First-principles data

## zircon (ZrSiO4)
first-order quasi-harmonic phonons in HSE06 (with r2SCAN's k-mesh correction) results
Reuss bulk modulus BR at 300 K (HSE06): 216.5 GPa
HSE06 mean CLTE, 300 K to 1000 K: 4.0 ×10⁻⁶ K⁻¹
orientationally averaged CLTE at T = 300 K calculated with HSE06: 2.9 ×10⁻⁶ K⁻¹
average Grüneisen parameter at 300 K (HSE06): 0.76
constant-pressure heat capacity Cp at 300 K (HSE06): 99.6 J/(mol K)
thermal pressure coefficient γV at 300 K calculated with HSE06: 1.90 MPa/K
expt.: bulk modulus 227 GPa (zircon, tetragonal, single crystal, high-pressure single-crystal XRD), linear thermal expansion coefficient 4.5 10⁻⁶/K (zircon, 293 to 1273 K), Grüneisen parameter 0.89 (zircon, from thermal expansion, bulk modulus and specific heat, from elastic constants), heat capacity 98.4 J/(mol K) (zircon, 298 K)

## AlN (aluminum nitride)
first-order quasi-harmonic phonons in HSE06 (with r2SCAN's k-mesh correction) results
Reuss bulk modulus BR at 300 K (HSE06): 206.3 GPa
HSE06 mean CLTE, 300 K to 1000 K: 4.7 ×10⁻⁶ K⁻¹
orientationally averaged CLTE at T = 300 K calculated with HSE06: 2.9 ×10⁻⁶ K⁻¹
average Grüneisen parameter at 300 K (HSE06): 0.76
constant-pressure heat capacity Cp at 300 K (HSE06): 30.0 J/(mol K)
thermal pressure coefficient γV at 300 K calculated with HSE06: 1.81 MPa/K
expt.: bulk modulus 194 GPa (4-coordinated), linear thermal expansion coefficient 4.4 10⁻⁶/K (ceramic, >99.8% purity), heat capacity 30.2 J/(mol K) (ceramic, 300 K)

## monoclinic aluminum niobate (AlNbO4) (C2/m, #12)
first-order quasi-harmonic phonons in HSE06 (with r2SCAN's k-mesh correction) results
Reuss bulk modulus BR at 300 K (HSE06): 189.6 GPa
HSE06 mean CLTE, 300 K to 1000 K: 5.0 ×10⁻⁶ K⁻¹
orientationally averaged CLTE at T = 300 K calculated with HSE06: 3.6 ×10⁻⁶ K⁻¹
average Grüneisen parameter at 300 K (HSE06): 0.83
constant-pressure heat capacity Cp at 300 K (HSE06): 105.0 J/(mol K)
thermal pressure coefficient γV at 300 K calculated with HSE06: 2.04 MPa/K
expt.: heat capacity 98.88 J/(mol K) (polycrystal, 273 K, DSC)

## trigonal Mg2CdO3 (P-3m1, #164)
first-order quasi-harmonic phonons in HSE06 (with r2SCAN's k-mesh correction) results
Reuss bulk modulus BR at 300 K (HSE06): 147.8 GPa
HSE06 mean CLTE, 300 K to 1000 K: 14.0 ×10⁻⁶ K⁻¹
orientationally averaged CLTE at T = 300 K calculated with HSE06: 12.1 ×10⁻⁶ K⁻¹
average Grüneisen parameter at 300 K (HSE06): 1.75
constant-pressure heat capacity Cp at 300 K (HSE06): 123.0 J/(mol K)
thermal pressure coefficient γV at 300 K calculated with HSE06: 5.49 MPa/K

## trigonal ordered Ga0.5Al0.5N (P3m1, #156)
first-order quasi-harmonic phonons in HSE06 (with r2SCAN's k-mesh correction) results
Reuss bulk modulus BR at 300 K (HSE06): 200.6 GPa
HSE06 mean CLTE, 300 K to 1000 K: 4.9 ×10⁻⁶ K⁻¹
orientationally averaged CLTE at T = 300 K calculated with HSE06: 3.2 ×10⁻⁶ K⁻¹
average Grüneisen parameter at 300 K (HSE06): 0.80
constant-pressure heat capacity Cp at 300 K (HSE06): 32.6 J/(mol K)
thermal pressure coefficient γV at 300 K calculated with HSE06: 1.96 MPa/K

## tetragonal B2AsP (P-4m2, #115)
first-order quasi-harmonic phonons in HSE06 (with r2SCAN's k-mesh correction) results
Reuss bulk modulus BR at 300 K (HSE06): 155.5 GPa
orientationally averaged CLTE at T = 300 K calculated with HSE06: 3.3 ×10⁻⁶ K⁻¹
average Grüneisen parameter at 300 K (HSE06): 0.75
constant-pressure heat capacity Cp at 300 K (HSE06): 62.8 J/(mol K)
thermal pressure coefficient γV at 300 K calculated with HSE06: 1.54 MPa/K
vibrationally corrected HSE06 volume V at T = 300 K: 12.66 Å³ per atom

## rhombohedral Zn3Al2Te6 (R3, #146)
first-order quasi-harmonic phonons in HSE06 (with r2SCAN's k-mesh correction) results
Reuss bulk modulus BR at 300 K (HSE06): 32.2 GPa
orientationally averaged CLTE at T = 300 K calculated with HSE06: 9.9 ×10⁻⁶ K⁻¹
average Grüneisen parameter at 300 K (HSE06): 0.76
constant-pressure heat capacity Cp at 300 K (HSE06): 262 J/(mol K)
thermal pressure coefficient γV at 300 K calculated with HSE06: 0.98 MPa/K
vibrationally corrected HSE06 volume V at T = 300 K: 30.95 Å³ per atom

## Mg2C3 (Pnnm)
first-order quasi-harmonic phonons in HSE06 (with r2SCAN's k-mesh correction) results
Reuss bulk modulus BR at 300 K (HSE06): 89.8 GPa
HSE06 mean CLTE, 300 K to 1000 K: 10.0 ×10⁻⁶ K⁻¹
orientationally averaged CLTE at T = 300 K calculated with HSE06: 8.1 ×10⁻⁶ K⁻¹
average Grüneisen parameter at 300 K (HSE06): 1.00
constant-pressure heat capacity Cp at 300 K (HSE06): 84.0 J/(mol K)
thermal pressure coefficient γV at 300 K calculated with HSE06: 2.20 MPa/K
expt.: Mg2C3 (C2/m): bulk modulus 103 GPa (powder, X-ray diffraction in a diamond anvil cell)

## orthorhombic La2InTe (Cmcm, #63)
first-order quasi-harmonic phonons in HSE06 (with r2SCAN's k-mesh correction) results
Reuss bulk modulus BR at 300 K (HSE06): 52.0 GPa
HSE06 mean CLTE, 300 K to 1000 K: 11.9 ×10⁻⁶ K⁻¹
orientationally averaged CLTE at T = 300 K calculated with HSE06: 11.7 ×10⁻⁶ K⁻¹
average Grüneisen parameter at 300 K (HSE06): 1.53
constant-pressure heat capacity Cp at 300 K (HSE06): 100.8 J/(mol K)
thermal pressure coefficient γV at 300 K calculated with HSE06: 1.88 MPa/K

## rhombohedral MgZrO3 (magnesium zirconate) (R3c, #161)
first-order quasi-harmonic phonons in HSE06 (with r2SCAN's k-mesh correction) results
Reuss bulk modulus BR at 300 K (HSE06): 158.6 GPa
HSE06 mean CLTE, 300 K to 1000 K: 9.63 ×10⁻⁶ K⁻¹
orientationally averaged CLTE at T = 300 K calculated with HSE06: 8.0 ×10⁻⁶ K⁻¹
average Grüneisen parameter at 300 K (HSE06): 1.40
constant-pressure heat capacity Cp at 300 K (HSE06): 96.0 J/(mol K)
thermal pressure coefficient γV at 300 K calculated with HSE06: 3.84 MPa/K

## Mg3ZnO4 (Pm-3m)
first-order quasi-harmonic phonons in HSE06 (with r2SCAN's k-mesh correction) results
Reuss bulk modulus BR at 300 K (HSE06): 163.1 GPa
HSE06 mean CLTE, 300 K to 1000 K: 13.71 ×10⁻⁶ K⁻¹
orientationally averaged CLTE at T = 300 K calculated with HSE06: 11.7 ×10⁻⁶ K⁻¹
average Grüneisen parameter at 300 K (HSE06): 1.72
constant-pressure heat capacity Cp at 300 K (HSE06): 157.6 J/(mol K)
thermal pressure coefficient γV at 300 K calculated with HSE06: 5.82 MPa/K